First-principles data

crystal & space group & system & theory & mean atomic volume [Å3/atom] & measured \\
\hline
RuCu$_3$Al$_4$ & Cmmm, #65 & - & r2SCAN & 13 & - \\
Mo$_2$Al$_3$ & I4/mmm, #139 & external pressure of 6 GPa & r2SCAN & 15 & - \\
Fe$_5$Co$_2$B$_2$ & I4$_1$/amd, #141 & - & r2SCAN & 10 & - \\
BaMn$_2$Bi$_2$ & I4/mmm, #139 & external pressure of 1.5 GPa & MACE-MPA-0 (machine-learned potential) & 27 & - \\
Pb4CdS3Se2 & I4/mmm & -2.4% uniaxial strain along [001] & PBEsol & 25 & - \\
Cs3Sr2PaS6 & C2/m & - & r2SCAN+rVV10 & 31 & - \\
cubic CeO$_2$ & - & - & r2SCAN0 & 13 & volume 13.20 Å³/atom (diffraction) \\
TiFeZn4 & F-43m & - & r2SCAN & 14 & - \\
CaZn2P2 & P-3m1 & - & LDA & 18 & volume 19.31 Å³/atom (diffraction) \\
Sc$_2$CI$_2$ & R-3m, #166 & input structure in space group R-3m & r2SCAN+D3(BJ) & 23 & - \\
La$_2$FeSbO$_7$ & Imma, #74 & - & r2SCAN+U & 13 & - \\
La$_2$PdS$_5$ & Pnma, #62 & - & r2SCAN+rVV10 & 22 & - \\